DFT results

Crystal; Symmetry; Case; lab value; Method; Remark; Result
CrInN11OSn3Zn7; Pmn2_1, #31; gap: G0W0, wavelength: 193, period: 100, width: 30, height: 150; -; Meep, on r2SCAN with the gap of G0W0@r2SCAN; -; "wire-grid extinction ratio at 193 nm 57.8 dB; wire-grid transmittance at 193 nm 28 %"
C2NbP2Ti3; P3m1, #156; -; -; r2SCAN; -; "absorption of a small sphere in water (400 to 700 nm) 12 μm²/μm³; absorption of a small sphere in water (700 to 1350 nm) 5.3 μm²/μm³"
AgZnGaS3; Cm; Ga vacancy; -; r2SCAN with HSE06 band edges; -; "unpaired electrons (charge +1) 0.00; unpaired electrons (charge 0) 1; unpaired electrons (charge -2) 1; unpaired electrons (charge -3) 0.00"
(100) Br2Cl4Cs2Ge surface; I4/mmm, #139; 11.1 Å slab; -; PBEsol; -; surface ionization energy 6.63 eV
Li2Se2Sr; P-3m1, #164; -; -; MACE-MPA-0+D3(BJ) (machine-learned potential); -; bulk modulus 42 GPa
alpha-anhydrous cadmium sulfate; -; -; volume = 12.12 Å³/atom (diffraction); r2SCAN; -; volume 12.2 Å³ per atom
Ca2Rh4Sn3; Cmce, #64; -; -; r2SCAN; -; computed band gap with spin-orbit coupling 0.00 eV
PtSnS3; R3m; -; -; rev-vdW-DF2; -; energy of formation -0.40 eV per atom
BCo6Si2; P-62m, #189; -; -; r2SCAN; -; "field gradient Vzz (Si) 3.09 ×10²¹ V/m²; field gradient's asymmetry (Si) 0.51; field gradient Vzz (B) -0.25 ×10²¹ V/m²; field gradient's asymmetry (B) 0.52; quadrupole coupling size (B) 0.243 MHz; highest NQR line (B) 0.127 MHz"
Y2CF; P2/m; -; -; r2SCAN; -; "log moment slope with log volume 0.14; hydrostatic bulk modulus 95.5 GPa"
divanadium pentoxide; C2/m, #12; -; -; r2SCAN+rVV10; -; "elastic constant (C44) 34.2 GPa; elastic constant (C55) 43.6 GPa; elastic constant (C66) 47.8 GPa; elastic constant (C15) 9.1 GPa; elastic constant (C25) -3.8 GPa; elastic constant (C35) -3.1 GPa"
(NH4)3Zn5In2F15; C2; -; -; r2SCAN; -; "hole self-trapping energy 1.37 eV; depth of the self-trapped hole's level 2.96 eV"
(20-21) chromium monoarsenide surface; P6_3/mmc, #194; -; -; r2SCAN; -; surface energy 1.46 J/m²
vanadium(III) oxide bromide; Pmmn, #59; 600 K; -; r2SCAN+U+rVV10; -; "lattice thermal conductivity (a) 6.3 W/(m K); lattice thermal conductivity (b) 6.7 W/(m K); lattice thermal conductivity (c) 0.55 W/(m K)"
Ti3S4; Cmmm; -; -; r2SCAN; -; "resistivity times mean free path along worst axis 27.0 ×10⁻¹⁶ Ω m²; spin polarisation of current 2 %"
HfInV4; F-43m, #216; -; -; r2SCAN; -; volume 16.4 Å³ per atom
BaTi5O11; P21/c; N on O's site, site 4e at 0.48 0.24 0.24, in the growth that favours it most; -; r2SCAN with HSE06 band edges; further charges may be stable; formation energy with Fermi level in mid gap 2.20 eV
a-Al0.7Si0.3O1.2N0.3/GaN; -; -; -; r2SCAN with hybrid band edges; "a learned potential made the glass; this method failed a lab check: barrier for electrons"; electron barrier 2.714 eV
CoSeBr; Pmmn; -; -; LDA; -; "density of states within about 0.4 eV of the Fermi level 0.771 states/eV per atom; largest spin moment on one atom 0.001 μB"
B2BaO8Si2; Pnma, #62; -; -; HSE06; -; computed band gap 7.53 eV
Ta8Ti; I4/mmm, #139; -; -; PBEsol; -; "shear modulus 60 GPa; Young's modulus 164 GPa"
a-Co54Zr20Fe19B7 (at.%); -; -; -; r2SCAN; a learned potential made the glass; "density 7.853 g/cm³; formation energy -0.037 eV/atom"
melt-quenched amorphous (TiO2)0.78(Y2O3)0.22; -; -; -; r2SCAN+rVV10; a learned potential made the glass; "mean Born charge (O) -2.52 e; mean Born charge (Ti) 4.88 e; mean Born charge (Y) 4.07 e"
amorphous Sn65Zn19In16 oxide; -; -; -; r2SCAN; a learned potential made the glass; static dielectric constant 13.988